DFT results

- IrGe (P6$_{3}$/mmc, No. 194): r²SCAN energy above the convex hull 59 meV atom⁻¹, cohesive energy (E$_{coh}$) 5.78 eV atom⁻¹, DOS at E$_{F}$ 0.34 per eV per atom, unrenormalized Sommerfeld coefficient γ$_{0}$ 1.60 mJ/(mol K²), ρ 13.6 g/cc, ΔE$_{f}$ with SOC -0.250 eV atom⁻¹; vs experimental value: IrGe (Pnma): Sommerfeld coefficient 3.52 mJ/(mol K²) (below 6 K, from the heat capacity, on a polycrystal), formation enthalpy -66.2 kJ/mol (by direct synthesis calorimetry)